1. K5HCl4 (R-3m): PBEsol calculated min. direct gap 4.024 eV
2. ZrPtSn (#216): HSE06 calculated min. direct gap 2.163 eV
3. Al3B3N3SbP2 (#157), +1.5% biaxial (0001) strain at constant perpendicular cell length: DD-r²SCANH calculated min. direct gap 1.368 eV, median optical excitation energy 6.494 eV
4. CF3I (Cmce), at 1 GPa: HISS calculated min. direct gap 5.119 eV, harmonic average of the effective mass of holes over crystal directions 1.478 m0
5. C16H4Cl4N4 (#2): r²SCAN-L calculated min. direct gap 1.679 eV
6. In2Al4As5Sb (P3m1): B3LYP calculated min. direct gap 1.582 eV
7. C13H16Ru (#19), external pressure of 4 GPa: HSE06+D3 calculated min. direct gap 4.236 eV
8. CuCd2GaS4 (#31), using the CuCd2GaSe4 cell parameters: M11 calculated min. direct gap 6.482 eV, median optical excitation energy 11.88 eV
9. ordered In0.75Ga0.25Se (#160), under uniaxial strain of +1.6% in the [11-20] direction: HSE06+D3(BJ) calculated min. direct gap 0.982 eV, strain energy E_s 1.423 meV atom⁻¹, uniaxial tensile stress (negative in compression) 1.046 GPa
10. β-UCdO4, under uniaxial strain of +2.4% in the [001] direction: HISS calculated min. direct gap 4.709 eV
11. 2H-gallium phosphide, +1.5% shear, axes [1-100] and [0001]: HSE06 calculated min. direct gap 2.164 eV, harmonic average of the effective mass of holes over crystal directions 0.283 m0, strain energy E_s 0.666 meV atom⁻¹, shear component of the stress tensor 0.704 GPa; vs experiment: GaP (P63mc): band gap 2.19 eV (nanostructure, film, 10 K, photoluminescence excitation); unstrained GaP (F-43m): hole mass 0.6 m_e (weighted average)
12. CsCu3S2 (C2/m): HSE06 calculated min. direct gap 1.730 eV
13. barium aluminum niobate (#225): HISS+SOC calculated min. direct gap 5.179 eV
14. BaZrN2O8 (P-3m1): r²SCAN calculated min. direct gap 3.409 eV
15. tetragonal WO3 (P4/ncc), -0.75% uniaxial strain along [001]: TPSSh calculated min. direct gap 1.769 eV, median optical excitation energy 5.319 eV; vs experiment: unstrained WO3 (P21/c): smallest direct gap 3.5 eV (direct optical gap, photoelectrochemical)
16. Pb2Sn2MgTe5 (#160): HSE06 calculated min. direct gap 0.735 eV, harmonic average of the effective mass of holes over crystal directions 0.115 m0